Computed values

Compound, Space group, System, Theory, Remark, Result, observed
K2MgGeO4, "F-43m, no. 216", -, DFT (PBE), -, electron effective mass 0.42 m0, -
zinc-blende BeS, F-43m, +1.5% uniaxial strain along [111], DFT (PBEsol), -, longitudinal sound speed in the polycrystalline material 8.711 km s⁻¹; S-wave velocity of the polycrystalline material 5.236 km s⁻¹; elastic-constant Debye temperature TD 710.6 K, -
Mg2Ag2Al, "I4mm, no. 107", -, DFT (r2SCAN), -, theoretical band gap 0.0 eV, -
CdZnSn2O6, R3, +4.5% shear strain between [11-20] and [0001], DFT (PBE), doubtful, hole conductivity effective mass (directional harmonic mean) 2.341 m0, -
Ca2HgTeO6, P21, no spin, DFT (r2SCAN), -, volume per atom 13 Å³ per atom, -
Gd2AuON, "P3m1, no. 156", -, DFT (r2SCAN), -, volume per atom 19 Å³ per atom, -
VMoBe4, P63mc, -, DFT (r2SCAN), -, theoretical band gap 0.0 eV, -
B3N2P, I-4m2, +2% biaxial strain in the (100) plane, GW (G0W0@PBEsol), -, theoretical band gap 1.8 eV, -
niobium oxytribromide, "C2, no. 5", -, r2SCAN+rVV10, -, volume per atom 26 Å³ per atom, -
Li2RuF6, "P42/mnm, no. 136", -, DFT (r2SCAN), -, volume per atom 11 Å³ per atom, -
rhombohedral Sb, R-3m, at 1 GPa, PBEsol+D3, doubtful, DOS near EF (about ±0.2 eV) 0.096 states/eV per atom, -
Ba2ZnF6, "I4/mmm, no. 139", -, "HSE06, of the electrons alone, at long wavelengths", -, optical birefringence 0.010; optical index n 1.550, -
Na3Co2O5, C2/m, -, r2SCAN+U, -, maximum atomic magnetic moment μ_max 0.95 μ_B; saturation magnetic polarisation Js 0.00 T; energy gain of the FM state over the most stable alternative spin configuration -8 meV per magnetic atom, -
Ba2AgSb, "Fm-3m, no. 225", -, DFT (r2SCAN), doubtful: it includes the strain energy of another functional's geometry, ΔEf -0.8 eV per atom, -
LiScS2, R-3m, -, PET-MAD-S 1.6 (machine-learned potential), -, volume per atom 18 Å³ per atom, -
Li4Pb7, "Immm, no. 71", -, anisotropic Eliashberg theory in PBEsol, -, superconducting transition temperature from anisotropic Eliashberg theory 1.9 K, -
BaMgTe2, "Pnma, no. 62", -, DFT (PBE), -, volume per atom 37 Å³ per atom, -
potassium hexaboride, "Pm-3m, no. 221", -, "phonons alone in r2SCAN, at 300 K", -, r2SCAN electron mean free path at 300 K 25.3 nm, -
Pb3I2Cl4, "P-3m1, no. 164", -, r2SCAN+rVV10, -, lowest optical phonon frequency at Γ 24 1/cm; highest Γ-point phonon frequency including LO–TO splitting 185 1/cm; lowest principal static relative permittivity 9.35, -
SnF6-pillared Cu(pyrazine)2 framework, -, -, PBE-D4, -, limiting pore aperture 3.66 Å; −ΔE_ads(CO2) 57.9 kJ mol⁻¹; −ΔE_ads(C2H2) 62.7 kJ mol⁻¹, -
LaIrP, "I41md, no. 109", -, DFT (PBEsol), -, lattice parameter along the a axis 4.119 Å; unit-cell edge length c 14.21 Å; ρ_calc 9.978 g/cc; average distance from each atom to its closest neighbor 2.609 Å; shortest interatomic contact 2.372 Å, "a = 4.149, c = 14.278 Å (X-ray diffraction)"
3C-silicon carbide, -, -, DFT (PBE), -, hole conductivity effective mass (directional harmonic mean) 0.491 m0, hole mass = 0.45 m_e (3C)
BiCuOTe, P4/nmm, compare: mixture, LDA against the same mixture, -, LDA energy relative to the mixture of competing phases 29 meV per atom, -
AgRhRuBr6, "Fdd2, no. 43", -, r2SCAN+rVV10, -, ρ_calc 5.81 g/cc; energy relative to competing phases 71 meV per atom; atomisation energy per atom 3.13 eV per atom, -
B2AsSb, R3m, at 4 GPa, DFT (PBEsol), -, ΔV/V -3.092 %, -
wurtzite zinc sulphide, -, (11-20) in-plane biaxial strain of -2%, PET-OMat-S+D3(BJ) (machine-learned potential), -, energy relative to the unstrained structure 6.622 meV per atom; direction-averaged in-plane stress σip (positive for tension) -2.646 GPa, -
cristobalite-like germanium diselenide, "I-42d, no. 122", -, r2SCAN+rVV10, -, ρ_calc 4.73 g/cc; energy relative to competing phases -34 meV per atom; atomisation energy per atom 3.46 eV per atom, GeSe2 (amorphous): density = 4.22 g/cm³; GeSe2 (phase not stated): cohesive energy = 3.14 eV per atom (heats of formation)
BiPdO2Br, "I4mm, no. 107", -, r2SCAN+rVV10, -, ΔEf -0.8 eV per atom, -
MgThS3, "Cmcm, no. 63", -, "a calculation of effective masses (r2SCAN on HSE06's structure, without spin-orbit coupling)", -, mean hole effective mass mh* 0.50 m0; electron density-of-states effective mass 1.11 m0; smallest principal value of the conduction-band effective mass tensor 0.98 m0; m*e along the heaviest axis 1.16 m0; energy separation to the next conduction band at the CBM 0.79 eV; m*_DOS of holes (r2SCAN) 0.62 m0, -
Ti2Ag, "I4/mmm, no. 139", -, PET-OMAD-S (machine-learned potential), -, c44 65.85 GPa; Poisson's ratio (Hill) 0.362; longitudinal sound speed in the polycrystalline material 4.633 km s⁻¹; S-wave velocity of the polycrystalline material 2.155 km s⁻¹; elastic-constant Debye temperature TD 283.7 K, -
Ta3HfC4, Pm-3m, -, DFT (PBEsol), -, DOS near EF (about ±0.2 eV) 0.279 states/eV per atom; arithmetic mean of the Voigt and Reuss shear moduli 234.6 GPa; isotropic Young's modulus in the Voigt–Reuss–Hill (VRH) scheme 566.2 GPa; c11 738.7 GPa; c12 113.5 GPa; c44 193.3 GPa, -
β-silicon nitride, -, at 5 gigapascals, DFT (PBEsol), -, static relative permittivity 8, "Si3N4 (β, P63/m) at ambient pressure: static permittivity = 9.12 (at 10 GHz)"